Simulation summary

* AgGeSiP3 (P1): r²SCAN density of states within about 0.4 eV of the Fermi level 0.101 states/eV per atom
* MnFeSi8 (Cmmm): LDA+SOC density of states within about 0.4 eV of the Fermi level 0.483 states/eV per atom, largest spin moment on one atom 0.238 μB, largest orbital moment on one atom, in size 0.009 μB
* Ca3Mg5 (Cmmm): r²SCAN nearest neighbours (Mg–Mg) 3.27 Å, nearest neighbours (Ca–Mg) 3.29 Å
* MoMn(010) slab (Cmme): r²SCAN surface energy 2.2 J/m2
* Sc2ZrPt (Cmcm): r²SCAN net magnetic moment 0.1 μB/atom
* Na2Ag2CuCl6 (C2/m): r²SCAN shifted to the HSE06 gap theoretical onset above band gap 0.04 eV, onset of direct absorption at 10 per μm 1.81 eV, direct absorption at 589 nm 32 per μm, efficiency of an ideal solar cell 0.5 μm thick by direct absorption 27.3 %
* Eu2SiO4 (P21/c): r²SCAN largest atomic moment 6.73 μB, lead of parallel spins over the best other order 7 meV per magnetic atom; vs observed: ordered moment 6.36 μB (for Eu, saturation magnetization per Eu ion)
* C14H14BrFO (P1): r²SCAN+rVV10 hole mass (at 4° from a) 4.0 m_e, hole mass (at 12° from b) 8.5 m_e
* Ca3AsN(210) slab (Pm-3m), Ca2N-terminated, with CaAs beneath and, on the other side, CaAs-terminated, with Ca2N beneath: r²SCAN mean surface energy 1.13 J/m², mean tensile surface stress averaged over directions 0.7 N/m
* KTl3(SeO3)2 (C2/m): r²SCAN with spin–orbit coupling valence spin splitting 0.00 meV, valence spin splitting coefficient α 0.00 eV Å, conduction spin splitting 0.00 meV, conduction spin splitting coefficient α 0.00 eV Å
* LuNiF6 (C2/m): r²SCAN+U quadrupole coupling size (Ni) 64.2 MHz, highest NQR line (Ni) 32.1 MHz
* HgCd2O3 (R-3m): r²SCAN with spin–orbit coupling (remark: The undoped crystal's own electrons and holes change the coefficient by 10 μV/K or more up to 10¹⁹ per cm³ at 600 K and up to 10²⁰ at 900 K, and the second set's often at heavier doping and lower temperature too. Those values, of which some even have their sign reversed, hang on the gap, and on giving electrons and holes the same relaxation time. r2SCAN usually makes a gap too narrow. HSE06 gives these bands a gap of 1.35 eV) undoped conductivity over relaxation time (a, 300 K) 0.00059 ×10¹⁸ per Ω m s, undoped conductivity over relaxation time (a, 600 K) 0.13 ×10¹⁸ per Ω m s, undoped conductivity over relaxation time (a, 900 K) 0.95 ×10¹⁸ per Ω m s, undoped conductivity over relaxation time (c, 300 K) 0.00067 ×10¹⁸ per Ω m s, undoped conductivity over relaxation time (c, 600 K) 0.16 ×10¹⁸ per Ω m s, undoped conductivity over relaxation time (c, 900 K) 1.1 ×10¹⁸ per Ω m s
* La7Ru2Ag2 (Cmmm): r²SCAN mean Bader charge (La) 0.97 e, mean Bader charge (Ru) -2.01 e, mean Bader charge (Ag) -1.37 e
* Fe4Zn (Fmmm): r²SCAN log moment slope with log volume 0.50, hydrostatic bulk modulus 158 GPa
* SrPuO4 (C2/m): r²SCAN electron density of states mass 3.8 m_e, effective density of conduction states at 300 K 1.9e+20 per cm³, distance to the next conduction band of its spin 0.18 eV, distance to the conduction bottom of the other spin 0.83 eV, hole mass 1.8 m_e, hole density of states mass 1.2 m_e
* K3TlF4 (Amm2): r²SCAN theoretical least direct gap slope with log volume 0.76 eV, hydrostatic bulk modulus 34.2 GPa
* CuZnRhO4 (Imma): r²SCAN+U field gradient Vzz (Cu) -14.7 ×10²¹ V/m², field gradient's asymmetry (Cu) 0.06, quadrupole coupling size (Cu) 78.0 MHz, highest NQR line (Cu) 39.0 MHz, field gradient Vzz (Zn) -0.52 ×10²¹ V/m², field gradient's asymmetry (Zn) 0.59
* Mn3B4 (Immm): MACE-MPA-0 (machine-learned potential) volume 8 Å³/atom; vs observed: volume 8.24 Å³/atom (diffraction)
* La2AgInS5 (Cmc21): r²SCAN energy above hull 34 meV/atom, cohesive energy 4.72 eV/atom, density 5.37 g/cm³
* Fr2Na3Br5 (C2/m): PET-MAD-S 1.6 (machine-learned potential) shear modulus (Hill average) 7.89 GPa, Young's modulus (Hill average) 20.23 GPa, Poisson's ratio (Hill average) 0.282, longitudinal speed of sound in a polycrystal 2.489 km/s, transverse speed of sound in a polycrystal 1.371 km/s, elastic Debye temperature 137.5 K
* CuZnAlO3 (P3m1): LDA+U theoretical smallest direct gap 0.671 eV
* La3Pd (Cmcm): r²SCAN plasma frequency 2.75 eV, rms Fermi velocity 2.72 ×10⁵ m/s, resistivity times mean free path 19.2 ×10⁻¹⁶ Ω m², lowest plasma frequency 2.55 eV, highest plasma frequency 2.88 eV, resistivity times mean free path along best axis 17.5 ×10⁻¹⁶ Ω m²
* AgRuGa (Pmmm): SevenNet-l3i5 (machine-learned potential) (remark: without LO-TO splitting) highest zone-center phonon frequency 304 cm-1
* YTaB4 (P6/mmm): PBEsol with spin–orbit coupling plasma energy 4.4 eV, root mean square Fermi speed 0.72 ×10⁶ m/s, states of both spins at Fermi level 0.14 per eV per atom, electron phonon coupling lambda 0.19, transport electron phonon coupling 0.20, phonon energy below which half of the transport coupling lies 53 meV